optPBE-vdW predicts that a neutral hydrogen interstitial in TiPd4Au3 (I4/mmm, tetragonal) (32-atom supercell, referenced to the pure elements) (remark: doubtful: it includes the strain energy of another functional's geometry) has a defect formation energy of 0.6 eV.

HSE06 + spin-orbit coupling predicts that CuSi2P3 (Imm2, orthorhombic) has a undoped Seebeck coefficient with scattering by density of states (300 K) of -128 μV/K, a undoped Seebeck coefficient with scattering by density of states (600 K) of -74 μV/K and a undoped Seebeck coefficient with scattering by density of states (900 K) of -40 μV/K.

DFT (r2SCAN) gives Mg on Hf's site next to Si on Hf's site in HfZrO4 (Pc) (an ordered alloy) (remark: the host may rearrange around Mg_Hf–Si_Hf(0)) a transition level above valence band (0/-2) of 0.84 eV.

r²SCAN + spin-orbit coupling predicts that electrons in Ca3As2P (P-62m) (remark: The undoped crystal's own electrons and holes change the coefficient by 10 μV/K or more up to 10¹⁹ per cm³ at 300 K, up to 10¹⁹ at 600 K and up to 10²⁰ at 900 K, and the second set's often at heavier doping and lower temperature too. Those values hang on the gap, and on giving electrons and holes the same relaxation time. r2SCAN usually makes a gap too narrow. HSE06 gives these bands a gap of 0.37 eV) has a Seebeck coefficient at 600 K (doping 1e+18 per cm³) of -174 μV/K, a Seebeck coefficient at 600 K (doping 1e+19 per cm³) of -209 μV/K, a Seebeck coefficient at 600 K (doping 1e+20 per cm³) of -188 μV/K and a Seebeck coefficient at 600 K (doping 1e+21 per cm³) of -54 μV/K.

r²SCAN+rVV10 predicts that the (101) face of Eu3Bi2S4F4 (I4/mmm, tetragonal) (top layer F, then Eu and S) has a tensile surface stress averaged over directions of 0.7 N/m.

DFT (r2SCAN) predicts that CuZnRhO4 (Imma, orthorhombic) has a log moment slope with log volume of 0.05 and a hydrostatic bulk modulus of 189 GPa.

optB88-vdW predicts that SrS3 (P-421m) has a mean electron mass of 0.63 m_e.

r²SCAN+rVV10 gives Ag3TeSe (R-3m, rhombohedral) a field gradient Vzz (Ag) of -17.2 ×10²¹ V/m², a field gradient's asymmetry (Ag) of 0.21, a field gradient Vzz (Te) of 45.2 ×10²¹ V/m², a field gradient's asymmetry (Te) of 0.00, a field gradient Vzz (Se) of 7.83 ×10²¹ V/m² and a field gradient's asymmetry (Se) of 0.00.

r²SCAN+U gives the (10-11) face of BiCr3(BO3)4 (R32, rhombohedral) (top layer O, then O and Cr, from the bulk band edges) a surface ionization energy of 6.5 eV.

r²SCAN+rVV10 gives non-crystalline Ge–Sb–Te–Se (38 at.% Ge, 6 at.% Sb, 29 at.% Te and 27 at.% Se) (remark: a learned potential made the glass) an electronic dielectric constant of 14.0 and a static dielectric constant of 26.4.

BEEF-vdW predicts that the (010) surface of La6SbTe3S2 (C2/m) (13.0 Å film) has a work function of 2.8 eV.

DFT (r2SCAN) gives CaZrN2 (R-3m, rhombohedral) (remark: without LO-TO splitting) a top optical phonon of 615 cm-1.

r²SCAN+rVV10 predicts that NaRe2O2Cl6 (Immm, orthorhombic) has a quadrupole coupling size (Re) of 2785 MHz, a highest NQR line (Re) of 832 MHz, a field gradient Vzz (O) of 0.46 ×10²¹ V/m², a field gradient's asymmetry (O) of 0.62, a quadrupole coupling size (O) of 0.286 MHz and a highest NQR line (O) of 0.080 MHz.

DFT (r2SCAN) predicts that SrZrO3 (Pnma) has a highest mode slope of 5.5 cm-1/GPa, a highest mode Gruneisen parameter of 1.12, a least Gruneisen parameter of modes from 50 cm-1 of 0.33 and a bulk modulus of 160 GPa. In the lab, it shows a bulk modulus of 157 GPa (powder, quoted from McKnight et al. and Knight and Bull).

DFT (r2SCAN) gives TiRh4Ir (Cmmm, orthorhombic) a states at the Fermi level per eV per atom of its element (Ti 3d) of 0.52, a states at the Fermi level per eV per atom of its element (Rh 4d) of 1.01 and a states at the Fermi level per eV per atom of its element (Ir 5d) of 0.54.

AM05 predicts that Zr4CuAl (P4/mmm, tetragonal) has a calculated band gap of 0.0 eV.